DFT results

CoNi₂Zn [I4/mmm], (100) surface, film thickness 3.5 Å by PBEsol+DMFT -> electronic heat capacity coefficient γ 142.48 mJ/(mol K²)
hexagonal Mn₃Sn by r²SCAN -> volume at 300 K 16.78 Å³/atom, density at 300 K 7.02 g/cm³, static bulk modulus 76 GPa, bulk modulus at 0 K 74 GPa, bulk modulus at 300 K 72 GPa, heat capacity at constant pressure at 300 K 99.2 J/(mol K) [expt.: volume = 15.77 Å³/atom (diffraction), bulk modulus = 64.5 GPa (hexagonal kagome, antiferromagnetic, single crystal, 300 K, resonant ultrasound spectroscopy)]
ZnNiFe4O8 [R3m] by r2SCAN+U -> vibrational entropy (50 K) 8 J/(mol K), vibrational entropy (100 K) 48 J/(mol K), vibrational entropy (200 K) 151 J/(mol K), vibrational entropy (298 K) 248 J/(mol K), vibrational entropy (600 K) 459 J/(mol K), vibrational entropy (1000 K) 629 J/(mol K)
Ir2HfSn [P63/mmc] by r²SCAN -> energy above hull 139 meV/atom, cohesive energy 6.61 eV/atom, states at Fermi level 0.62 per eV per atom, unenhanced Sommerfeld coefficient 5.84 mJ/(mol K²), density 15.7 g/cm³, formation energy with spin-orbit coupling -0.639 eV/atom
V2Ru3In [P4/mmm] by PBEsol+DMFT at 600 K with a fixed double counting -> magnetic ions' share of the states at the poorer edge of the gap by DMFT, taken as 0 if there is no gap or a wide band sets it 0.00 %, electronic heat capacity coefficient by DMFT 20.10 mJ/(mol K²)
TaV3B4 [Cm], Cm order by PBEsol+DMFT -> electronic heat capacity coefficient γ 7.472 mJ/(mol K²)
Sc4HfTiIn6 [I4/mmm], +1.5% biaxial strain in the (001) plane by PBEsol+DMFT -> electronic heat capacity coefficient γ 33.78 mJ/(mol K²)
CsPaO₃ [Pm3̄m] by r2SCAN, quasi-harmonic to first order, at constant pressure, with the electrons' part, if any -> heat capacity at constant pressure at 300 K by r2SCAN 112.0 J/(mol K)
W4VN5 [P-6m2] by PBEsol+DMFT -> electronic heat capacity coefficient γ 12.19 mJ/(mol K²)
Sc₇Hf [Fm3̄m] by r²SCAN -> energy above hull 113 meV/atom, cohesive energy 4.21 eV/atom, states at Fermi level 1.54 per eV per atom, unenhanced Sommerfeld coefficient 29.04 mJ/(mol K²), density 4.17 g/cm³, formation energy with spin-orbit coupling 0.110 eV/atom
CoNi₃Cu₃ [I4mm] by PBEsol+DMFT -> electronic heat capacity coefficient γ 96.53 mJ/(mol K²)
Fe2Sb3 [R-3c], +0.75% biaxial strain in the (0001) plane by PBEsol+DMFT -> electronic heat capacity coefficient γ 17.880 mJ/(mol K²)
Hf5Re24 [I-43m] by r²SCAN -> energy above hull 0.0 meV/atom, cohesive energy 7.63 eV/atom, states at Fermi level 0.78 per eV per atom, unenhanced Sommerfeld coefficient 53.4 mJ/(mol K²), density 19.42 g/cm³, formation energy with spin-orbit coupling -0.288 eV/atom
Ti₂CuAl₃ [R3̄m], +0.75% (112̄0) biaxial strain by PBEsol+DMFT -> electronic heat capacity coefficient γ 18.756 mJ/(mol K²)
Pt₆InAl [P4/mmm] by r²SCAN -> energy above hull 9 meV/atom, cohesive energy 5.59 eV/atom, states at Fermi level 0.76 per eV per atom, unenhanced Sommerfeld coefficient 14.32 mJ/(mol K²), density 17.63 g/cm³, formation energy with spin-orbit coupling -0.550 eV/atom
Ti₄SnBi [C2/m] by r²SCAN -> energy above hull 55 meV/atom, cohesive energy 4.31 eV/atom, states at Fermi level 0.61 per eV per atom, unenhanced Sommerfeld coefficient 8.64 mJ/(mol K²), density 7.64 g/cm³, formation energy with spin-orbit coupling -0.244 eV/atom
Sr₂Sb₂O₇ [Imma] by r²SCAN -> vibrational entropy (50 K) 15 J/(mol K), vibrational entropy (100 K) 56 J/(mol K), vibrational entropy (200 K) 146 J/(mol K), vibrational entropy (298 K) 223 J/(mol K), vibrational entropy (600 K) 389 J/(mol K), vibrational entropy (1000 K) 522 J/(mol K)
AgNi₆S₈ [R3̄] by r²SCAN -> energy above hull 89 meV/atom, cohesive energy 3.99 eV/atom, states at Fermi level 0.30 per eV per atom, unenhanced Sommerfeld coefficient 10.5 mJ/(mol K²), density 4.89 g/cm³
Cu₂GaAlSe₄ [I4̄2m] by r²SCAN -> isochoric heat capacity (50 K) 63.2 J/(mol K), isochoric heat capacity (100 K) 124.8 J/(mol K), isochoric heat capacity (200 K) 172.8 J/(mol K), isochoric heat capacity (298 K) 186.4 J/(mol K), isochoric heat capacity (600 K) 196.0 J/(mol K), isochoric heat capacity (1000 K) 198.4 J/(mol K)
TiCoGeSi [Pmn2₁] by PBEsol+DMFT -> electronic heat capacity coefficient γ 6.128 mJ/(mol K²)
TiAlGe [P6̄2m], using the ScAlGe cell parameters by PBEsol+DMFT -> electronic heat capacity coefficient γ 8.985 mJ/(mol K²)
amorphous Zn67Sn33 oxide by r2SCAN+rVV10 (remark: a learned potential made the glass) -> vibrational entropy at 300 K 2.65 k_B per atom, zero-point energy 61.8 meV/atom
PdPb₂ [I4/mcm] by PBEsol+DMFT -> electronic heat capacity coefficient γ 3.903 mJ/(mol K²) [expt.: Sommerfeld coefficient = 6.33 mJ/(mol K²) (by heat capacity, on a single crystal)]
Au7In3 with Al on 7 of 18 In sites by r²SCAN (remark: it fails the test of stability) -> volume change on forming from the elements -2.28 %, heat of formation -0.2056 eV/atom, energy above competing phases 0.0151 eV/atom
Tl₂CdMoF₆ [Fm3̄m] by r2SCAN+U -> energy above hull 111 meV/atom, states at Fermi level 0.15 per eV per atom, unenhanced Sommerfeld coefficient 3.6 mJ/(mol K²), density 7.01 g/cm³, formation energy with spin-orbit coupling -2.154 eV/atom
RuAl₅ [P3̄m1] by PBEsol+DMFT -> electronic heat capacity coefficient γ 6.768 mJ/(mol K²)
Ruddlesden–Popper Sr3V2O7 [I4/mmm] by PBEsol+DMFT -> electronic heat capacity coefficient γ 15.94 mJ/(mol K²)
La₅Y₅Sc₂ [C2/m] by r²SCAN -> energy above hull 68 meV/atom, cohesive energy 3.96 eV/atom, states at Fermi level 1.08 per eV per atom, unenhanced Sommerfeld coefficient 30.5 mJ/(mol K²), density 5.01 g/cm³
TaSn₂ [Fddd] by r2SCAN, harmonic -> ratio of the lowest phonon gap's upper edge to its lower (1 if there is no gap) by r2SCAN 1, zero-point energy by r2SCAN 21.9 meV per atom, vibrational entropy at 298 K by r2SCAN 124.2 J/(mol K)
Zr₂CuAu [P4mm] by r²SCAN -> energy above hull 26 meV/atom, cohesive energy 5.04 eV/atom, states at Fermi level 0.54 per eV per atom, unenhanced Sommerfeld coefficient 5.12 mJ/(mol K²), density 9.85 g/cm³, formation energy with spin-orbit coupling -0.377 eV/atom
Ti₇Bi [I4/mmm] by r²SCAN -> energy above hull 32 meV/atom, cohesive energy 4.45 eV/atom, states at Fermi level 0.83 per eV per atom, unenhanced Sommerfeld coefficient 15.60 mJ/(mol K²), density 6.18 g/cm³, formation energy with spin-orbit coupling -0.047 eV/atom
Al₃CrO₆ [Pc] by r2SCAN+U -> vibrational entropy (50 K) 1 J/(mol K), vibrational entropy (100 K) 11 J/(mol K), vibrational entropy (200 K) 56 J/(mol K), vibrational entropy (298 K) 110 J/(mol K), vibrational entropy (600 K) 247 J/(mol K), vibrational entropy (1000 K) 365 J/(mol K)